The first ionization energy is 7.12 eV for technetium, 7.36 eV for ruthenium, 7.46 eV for rhodium, 8.34 eV for palladium, 7.58 eV for silver, 8.99 eV for cadmium, 5.79 eV for indium, 7.34 eV for tin, 8.61 eV for antimony and 9.01 eV for tellurium.